DFT results

r2SCAN+rVV10 run on chalcopyrite ZnSiP2 in I-42d, (100) surface finished: surface energy per unit area = 1.28 J/m²
HSE06 run on C12H9ClN2O4 in P-1 finished: calculated VBM–CBM gap = 2.05 eV
r²SCAN run on spinel manganese ferrite in Fd-3m finished: E_f = -1.78 eV per atom; vs experiment: formation enthalpy -1230 kJ/mol (298 K, thermochemical tables)
r²SCAN run on Mn4Al11 in P-1, neutral missing Mn atom (v_{Mn}), site 2i at 0.32 0.86 0.6, Mn-rich finished: defect formation enthalpy ΔHf = 1.61 eV
r2SCAN+rVV10 run on MoRuBe in Ima2 finished: net magnetic moment μ = 0.00 μ_B/atom
HSE06 run on 2H-molybdenum ditelluride, Co on the Mo site (Co_{Mo}) finished: full width at half maximum of the emission band at 300 K for electron capture at charge 0 = 0.18 eV
r²SCAN run on Y2(CO3)3 (yttrium carbonate) in I2_13 finished: electron Fröhlich coupling constant = 11.0, Fröhlich coupling constant α for holes = 8.24, mean energy of the longitudinal polar phonons = 55 meV
r²SCAN run on ordered In0.5Al0.5P0.5As0.5 in P3m1, +3% shear strain between [1-100] and [0001] finished: wavenumber of the lowest-lying optical phonon at the Brillouin zone centre (negative if imaginary) = 43.96 cm^-1, average electronic part of the relative permittivity = 8.908, static refractive index n(0) averaged over directions = 2.985